Computed values

According to r²SCAN-L, iron monoboride (FeB) (Cmcm) (ε_[010] = +0.5%, uniaxial) has a density of electronic states g(E) within roughly 0.2 eV on either side of the Fermi level of 0.718 states/eV per atom, a mean Fermi velocity ⟨v<sub>F</sub>⟩ of 2.961 10⁵ m/s, a spin polarization P close to the Fermi level of -43.18 % and a largest single-site spin moment (m<sub>max</sub>) of 1.487 μ_B. Experiment gives unstrained FeB (Pnma) an ordered moment of 1.1 μB (for Fe, 4 K, magnetisation). According to r2SCAN meta-GGA, Sc2VB6 (P6/mmm) has a bulk modulus K of 211 GPa. At the r2SCAN meta-GGA level, Mn2CoSi (I4/mmm) shows a modulus of rigidity of 102 GPa, a Young's modulus E of 254 GPa, a Poisson ratio (ν) of 0.24, a mass density of 7.15 g/cm³, a bulk modulus B of 162 GPa and a universal anisotropy index (5G_V/G<sub>R</sub> + K<sub>V</sub>/K<sub>R</sub> − 6) of 0.52. At the r2SCAN meta-GGA level, CoNiPdPt (I-4m2) shows a worst-axis resistivity scaling figure of merit ρ<sub>0</sub> × λ of 9.29 ×10⁻¹⁶ Ω m² and a degree of spin polarization of the current of 52 %. According to r2SCAN meta-GGA, BaAlSi (P-6m2) has a Ba 5d partial density of states at the Fermi level per eV per Ba atom of 0.77, an Al 3p partial density of states at the Fermi level per eV per Al atom of 0.32 and a Si 3p partial density of states at the Fermi level per eV per Si atom of 0.17. According to r2SCAN meta-GGA, Mg<sub>4</sub>NiAg<sub>2</sub> (R-3m) has a real dielectric function ε<sub>1</sub>(633 nm) of -12 and an imaginary permittivity ε″ at 633 nm of 15. At the r2SCAN meta-GGA level, Sr<sub>3</sub>Ni<sub>6</sub>Si<sub>2</sub>P<sub>4</sub> (Immm) shows a worst-axis resistivity scaling figure of merit ρ<sub>0</sub> × λ of 25.0 ×10⁻¹⁶ Ω m². According to r2SCAN meta-GGA, La<sub>2</sub>MnIr<sub>2</sub> (Immm) has a magnitude of C<sub>Q</sub>(Mn) of 72.2 MHz and a position of the highest-frequency peak in the manganese NQR spectrum of 20.2 MHz. At the HSE06 hybrid DFT level, InGa3AlN5 (R3m) (+0.8% biaxial strain in the (0001) plane) shows a minimum optical phonon frequency ω<sub>min</sub> at the Γ point (imaginary modes negative) of 71.91 cm⁻¹. According to r2SCAN meta-GGA, Al<sub>7</sub>As<sub>4</sub>Sb<sub>3</sub> (R3) (ε_[0001] = +1.6%, uniaxial) has a calculated minimum direct band gap of 2.020 eV. At the r²SCAN+rVV10 level, tetragonal LaCuOS(001) on cubic Hg<sub>3</sub>S<sub>2</sub>Cl<sub>2</sub>(100) shows a work of separation per unit area of 0.83 J/m2, a shortest distance across the interface of 2.25 Å and an interface dipole Δ of -0.83 eV. At the r2SCAN meta-GGA level, dolomite-type SrSn(BO3)2 (R-3) shows a specific heat capacity at constant volume c<sub>V</sub> (T = 298 K) of 0.492 J/(g K). According to r2SCAN meta-GGA, Sr<sub>2</sub>MgRhO<sub>6</sub> (I4/m) has a Rh 4d orbital occupancy per atom of 6.4, a centroid of the occupied Rh 4d PDOS (E<sub>VBM</sub> = 0) of -4.92 eV, an O 2p orbital occupancy per atom of 5.1 and a centroid of the occupied O 2p PDOS (E<sub>VBM</sub> = 0) of -2.11 eV. According to r2SCAN meta-GGA, ordered Mg<sub>5.75</sub>Zn<sub>0.25</sub>SbAsN<sub>2</sub> (Amm2) has an average volume per atom of 15.6 Å³ per atom. According to r²SCAN+rVV10, C<sub>13</sub>H<sub>6</sub>S<sub>12</sub> (P-1) has a conduction-band effective mass of 3.00 m_0. At the r2SCAN meta-GGA level, YMg<sub>7</sub>Zn<sub>5</sub> (Imm2) shows an absorptive part of the interband relative permittivity at 3 eV of 9.8 and an absorptive part of the interband relative permittivity at 5 eV of 2.4.